Calculations on Zn3CdO4 [P-4m2] with WC yield a theoretical smallest direct gap of 0.187 eV. In the lab, Zn3CdO4 (alloy, P63mc) shows a band gap of 2.46 eV (film, near-band-edge luminescence).
Calculations on FrKCl2 [R-3m] with PBEsol yield an energy of formation of -1.9 eV per atom.
With r2SCAN and r2SCAN+rVV10, we obtain for AlGaMgTe4 [I-4] an electronic permittivity of 7.08, an ionic permittivity of 2.41, a refractive index of 2.66, a birefringence of 0.057, a reflectance below the gap of 0.206 and an electronic polarisability of 35.8 Å³ per formula unit.
Calculations on Sn4Sc3Ca2 [P2_1/c] with r2SCAN yield an elastic constant (C44) of 37.4 GPa, an elastic constant (C55) of 41.3 GPa, an elastic constant (C66) of 48.2 GPa, an elastic constant (C15) of -4.0 GPa, an elastic constant (C25) of -2.9 GPa and an elastic constant (C35) of -0.3 GPa.
With r2SCAN, we obtain for natroxalate (Na2C2O4) (300 K) a frequency below which heat is carried (90%) of 145 cm-1.
Calculations on LaBr2F [P63/mmc] with r2SCAN+rVV10 yield a nearest neighbours (La–F) of 2.43 Å and a nearest neighbours (La–Br) of 3.12 Å.
With r2SCAN, we obtain for AlW5Nb6 [Immm] a permittivity at 633 nm (ε1) of -4.8 and a permittivity at 633 nm (ε2) of 29.
With r2SCAN, we obtain for TiCuGe [P-62m] a volume of 14 Å³ per atom.
Calculations on beta-ErLiO2 with r2SCAN yield an electron Frohlich coupling of 2.01, an electron polaron binding of 146 meV, an electron polaron mass of 0.68 m_e, a hole Frohlich coupling of 4.45, a hole polaron binding of 329 meV and a mean longitudinal polar phonon of 70 meV.
Calculations on monolayer BiOI on Sb(01-12) with r2SCAN+rVV10 yield a unrelaxed work of separation of 0.269 J/m², a spacing of 3.605 Å and a work function of the contact of 4.330 eV.
Calculations on KIn(C2O4)2·4H2O [I4_1/a] with r2SCAN+rVV10 yield a distance to the next valence band of 0.00 eV.
With PET-MAD-S 1.6 (machine-learned potential), we obtain for Co6Ta7 [R-3m] (+2% axial strain in the [0001] direction) a volume of 14 Å³ per atom.